In the laboratory, BiOI (PbFCl type, P4/nmm, 6 atoms per cell) shows a conventional cell volume of 145 Å³.
According to lab measurements, DyAgSn (P63mc, 6 atoms per cell, Guinier X-ray powder diffraction) has a conventional cell volume of 139.5 Å³.
According to lab measurements, Li2TeWO6 (P21/c, 40 atoms per cell, 293 K, diffraction) has a conventional cell volume of 488.5 Å³.
In the laboratory, SrLuCuS3 (Cmcm, Z = 4, polycrystal, powder X-ray diffraction) shows a conventional cell volume of 507.1 Å³.
According to lab measurements, CsMgAsH12O10 (F-43m, 100 atoms per cell, 293 K, diffraction) has a conventional cell volume of 1049 Å³.
According to lab measurements, H3C2N5 (P21/c, 40 atoms per cell, 193 K, diffraction) has a conventional cell volume of 368.9 Å³.
According to lab measurements, RbDyO2 (R-3m, hexagonal axes, Z = 3, diffraction) has a conventional cell volume of 203.5 Å³.
In the laboratory, NbC (Fm-3m, 8 atoms per cell, 298 K) shows a conventional cell volume of 89.31 Å³.
In the laboratory, GdInAu2 (Fm-3m, Z = 4) shows a conventional cell volume of 334.3 Å³.
In the laboratory, Ba2Ca(B3O6)2 (R-3, hexagonal axes, 63 atoms per cell) shows a conventional cell volume of 787.1 Å³.
According to lab measurements, CuAl2O4 (partly inverse spinel, Fd-3m, 56 atoms per cell, inversion parameter 0.20) has a conventional cell volume of 528.7 Å³.
In the laboratory, RbSbSO4F2 (Pna21, Z = 4, diffraction) shows a conventional cell volume of 574.9 Å³.